DFT results

Compound  Symmetry  Case  Method  Remark  Computed band gap [eV]  measured
Ba₄AsBiO  I4mm, no. 107  -  HSE06  -  1.17  -
lithium lead bromide Li₂Pb₃Br₈  C2/m, no. 12  -  r2SCAN+rVV10  -  3.27  -
cesium promethium zirconium sulfide Cs₂Pm₂ZrS₆  C2/m, no. 12  -  HSE06  4f levels left out  2.82  -
4H-Ag  P63/mmc  +2% biaxial strain in the (0001) plane, other dimensions held  r²SCAN  -  0.00  unstrained Ag (Fm-3m): band gap 0 eV (a metal, no gap)
Mg₂SiO₄ (magnesium orthosilicate)  Fddd, no. 70  -  HSE06  -  5.99  Mg2SiO4 (forsterite, Pnma): optical gap 7.5 eV (single crystal, onset of absorption, possibly excitonic, band gap may be higher, optical transmission)
intermetallic Sc₃PtNi₂  P4/mmm, no. 123  -  HSE06  -  0.00  -
KNaGa2Cl8  R-3  -  r2SCAN+rVV10  -  5.17  -
CuGaTeS  I212121  -  r2SCAN+rVV10  -  0.70  -
lutetium zirconium sulfide Lu₂ZrS₅  C2/m, no. 12  -  r2SCAN+rVV10  -  1.68  -
RuK₃Cl₂F₆  P3̄m1, no. 164  -  HSE06  -  2.09  -
ZnTe  F-43m  -  DD-RSH-CAM with spin-orbit coupling  -  2.32  band gap 2.2 eV (approximate)
Ca₆Si₂Bi  Immm, no. 71  -  r²SCAN  -  0.00  -